| compound | space group | theory | bulk modulus K [GPa] | lab value |
|---|---|---|---|---|
| MoN2 | No. 187 | r2SCAN meta-GGA | 349 | MoN2 (3-layer polytype, R3m): bulk modulus = 77 GPa (powder, 300 K, synchrotron XRD in diamond-anvil cell) |